Formula & Symmetry & Theory & Average volume per atom [Å³/atom] & expt. \\
\hline
LaY2GaC & P4/mmm & DFT (r2SCAN) & 24.7 & - \\
Rb2CuBr5 & I4mm & r2SCAN+rVV10 & 32.6 & - \\
In3HfF7 & Cm & r2SCAN+rVV10 & 18.9 & - \\
Ta24W7Mn & Fmmm & DFT (r2SCAN) & 17.3 & - \\
C$_9$H$_{13}$N$_5$S$_2$ & P$\bar{1}$ & r2SCAN+rVV10 & 9.4 & - \\
Nb$_2$PtAu & Cmmm & DFT (r2SCAN) & 16.7 & - \\
Ba2Pt6InGe & C2/m & DFT (r2SCAN) & 23.0 & - \\
CaGa$_2$SiO$_6$ & Cc & DFT (r2SCAN) & 11.2 & - \\
K$_2$Na$_2$Sm$_4$Ta$_2$O$_{13}$ & C2/c & DFT (r2SCAN) & 15.0 & volume 15.02 Å³/atom (294 K, diffraction) \\
CuSnSb$_2$ & Cmmm & hybrid DFT (HSE06) & 24.1 & - \\
Ba$_2$SiTe$_5$ & Pnma & r2SCAN+rVV10 & 35.2 & - \\
Sr3CaTi4O12 & C2 & DFT (r2SCAN) & 11.8 & - \\